According to HSE06, SnBa4H10 (I4/m, No. 87) has a volume of 19.4 Å³/atom. At the r2SCAN level, ScSr2F7 (P21/c, No. 14) shows a volume of 13.6 Å³/atom. According to r2SCAN, Au5Pd (Cmmm, No. 65) has a volume of 17.1 Å³/atom. According to r2SCAN+D3(BJ), FeNb2S6 (Cm) (+0.8% uniaxial strain along [010]) has a volume of 18.2 Å³/atom. At the r2SCAN level, Ir3Te2Se4 (C2/m) shows a volume of 20.8 Å³/atom. At the MACE-MPA-0 (machine-learned potential) level, SnAg2BaS4 (I222, No. 23) (-2.4% uniaxial strain parallel to [010]) shows a volume of 25.7 Å³/atom. Experimentally, unstrained SnAg2BaS4 (I222) has a volume of 24.78 Å³/atom (diffraction). At the PBEsol level, BaIr2Cd (R-3m) shows a volume of 25.4 Å³/atom. At the PBEsol level, ordered Ga0.75Al0.25P0.75As0.25 (R3m, No. 160) shows a volume of 20.8 Å³/atom. According to r2SCAN, V2CoRh5 (Pbam) has a volume of 13.1 Å³/atom. According to r2SCAN, DyRu2Zn20 (Fd-3m) has a volume of 15.1 Å³/atom. According to r2SCAN, GaIr (P63/mmc, No. 194) has a volume of 15.9 Å³/atom. In experiments on GaIr (Pm-3m), the volume is 13.55 Å³/atom (diffraction). According to PET-MAD-S 1.6 (machine-learned potential), Cd2La2AgKF12 (P-6, No. 174) has a volume of 13.8 Å³/atom.